DFT results

Formula; Symmetry; Case; experiment; Functional; Remark; Result
BiInS3; #11; conduction electrons; -; r2SCAN with spin–orbit coupling; The undoped crystal's own electrons and holes change the coefficient by 10 μV/K or more up to 10¹⁸ per cm³ at 900 K, and the second set's often at heavier doping and lower temperature too. Those values hang on the gap, and on giving electrons and holes the same relaxation time. r2SCAN usually makes a gap too narrow. HSE06 gives these bands a gap of 1.39 eV; "maximum PF/τ at 300 K 3.4 ×10¹⁰ W/(m K² s); maximum PF/τ at 600 K 9.3 ×10¹⁰ W/(m K² s); maximum PF/τ at 900 K 14 ×10¹⁰ W/(m K² s)"
yttrium indate; #148; -; -; HSE06+D3; -; "calculated smallest direct band-gap energy Eg,dir 5.12 eV; ρ 6.30 g/cm^3; energy relative to competing phases 48 meV/atom"
PSb3Ti5; #193; -; -; DFT (r2SCAN); -; "real part of the dielectric constant at a wavelength of 633 nm -0.55; ε″(633 nm) 17"
AgBS2; #15; -; -; r2SCAN+rVV10; -; "hole effective mass at 12 degrees from the crystallographic a direction 0.50 m_0; hole effective mass at 12° from the normal to the ab plane 0.60 m_0; hole mass along the b-axis 1.6 m_0"
Sb6Y5Zr; #12; -; -; r2SCAN+rVV10; -; "imaginary part of the dielectric constant due to interband transitions at 0.5 eV 5.4; imaginary part of the dielectric constant due to interband transitions at 0.75 eV 6.9; imaginary part of the dielectric constant due to interband transitions at 1 eV 8.8; imaginary part of the dielectric constant due to interband transitions at 1.25 eV 9.0; imaginary part of the dielectric constant due to interband transitions at 1.5 eV 10; imaginary part of the dielectric constant due to interband transitions at 2 eV 14"
Sr2CaPd7Pt2; R-3m; -; -; DFT (r2SCAN); -; "Ca quadrupolar coupling constant CQ (absolute value) 3.93 MHz; Ca NQR frequency ν_NQR (highest line) 0.843 MHz"
Sr2Pt4SnGeSi2; P-4m2; 1 + 1 superlattice; -; DFT (r2SCAN); doubtful: the cells may differ in a second way, such as a distortion that only some of them made, so their differences needn't come from the stated change; DOS within ~0.4 eV of EF 0.426 states/eV per atom
C14H14CuN4O6; #2; -; -; r2SCAN+rVV10 shifted to the HSE06 gap; -; "n at 589 nm along the indicatrix axis 12° from the crystallographic c axis 1.62; 589 nm refractive index along an indicatrix axis inclined at 28° to a 1.81; n(589 nm) at 18° from the b axis 1.96"
kesterite copper zinc tin selenide; #82; -; formation enthalpy = -392 kJ/mol (calorimetry of direct synthesis from the elements); hybrid DFT (HSE06); -; enthalpy of formation -0.53 eV atom⁻¹
Mg12Y; #139; -; -; DFT (r2SCAN); -; "CIELAB lightness 92; CIELAB a* 0.00; b* coordinate in CIELAB colour space -2; colour coordinate C* (CIELAB) 2"
barium aluminum borate difluoride; #190; v_Al; -; hybrid DFT (HSE06); -; "(−1/−2) defect level above the top of the valence band 2.46 eV; (−1/−2) defect level below the bottom of the conduction band 5.84 eV; (−2/−3) defect level above the top of the valence band 3.10 eV; (−2/−3) defect level below the bottom of the conduction band 5.21 eV"
Mg0.75Mn0.25V2O4; #88; random-alloy phase; -; r2SCAN+U; -; "mixing energy 1.1 meV/atom; alloy interaction parameter 0.041 eV per shared site; ρ 4.35 g/cm^3; relative volume of mixing ΔV_mix/V_Vegard 0.0 %"
KMnSb; #129; -; -; r2SCAN+rVV10 shifted to the HSE06 gap; -; "calculated blueshift of the absorption onset from the bandgap 0.07 eV; direct-transition absorption onset at α = 10 × 10⁴ cm⁻¹ 2.31 eV; coefficient of direct absorption for 589 nm light 2.9 per μm; ideal solar cell efficiency for a 0.5 μm thick absorber with direct absorption only 24.6 %"
Fe6Ge4HfSi2; #191; -; -; DFT (r2SCAN); -; "elastic modulus c11 287 GPa; elastic modulus c12 85.2 GPa; elastic modulus c13 72.2 GPa; elastic modulus c33 354 GPa; elastic modulus c44 80.3 GPa"
Mg5PbRh; #123; -; -; DFT (r2SCAN); -; "shear elastic modulus 32 GPa; elastic modulus 79 GPa"
Sr3RhIn3Sn2; P-62m; (10-10) surface, 13.3 Å film; -; r2SCAN+SOC; -; electron work function 3.07 eV
γ-copper divanadate; -; -; -; r2SCAN and HSE06; -; "wavenumber of the most intense infrared band 696 cm-1; integrated molar absorption coefficient of the strongest IR band 2675 km/mol; sum of IR intensities 11358 km/mol; maximum polar-mode LO frequency ωLO 1000 cm-1"
RhSi2Y2; #12; -; -; DFT (r2SCAN); -; "shear elastic modulus 72 GPa; elastic modulus 177 GPa"
epsilon-InNi; #191; -; -; DFT (r2SCAN); -; incompressibility 118 GPa
Nb5Sb9Se20; #1; -; -; r2SCAN+D4; -; "interlayer sliding barrier 1.29 meV/Å²; barrier height for layer gliding (at the higher-barrier gap where there are two) 1.29 meV/Å²"
Zr2CN; P4/mmm; -; -; DFT (r2SCAN); -; "SC gap 0.36 meV; spread in the pairing gap Δ 59 %; London magnetic penetration depth 39 nm; coherence length ξ 350 nm; electronic specific heat coefficient γ including electron-phonon enhancement 3.3 mJ/(K² mol of formula units); spin-summed density of states at the Fermi energy 0.23 per eV per atom"
Pd3P2S8 (0001) [P-3m1]/Si (111) [Fd-3m] heterostructure; -; -; -; r2SCAN+rVV10 with HSE06 band edges; -; "valence band step from Si to Pd3P2S8 -1.42 eV; conduction band step from Si to Pd3P2S8 -0.01 eV"
Cu3O4Si; #121; (110) surface; -; r2SCAN+U+rVV10; -; surface formation energy 0.95 J/m2
In5Al2Sb7; P1; neutral In vacancy (site 3 of 3), 42-atom cell, from the pure elements; -; PET-OMat-S+D3(BJ) (machine-learned potential); -; energy of formation 1.97 eV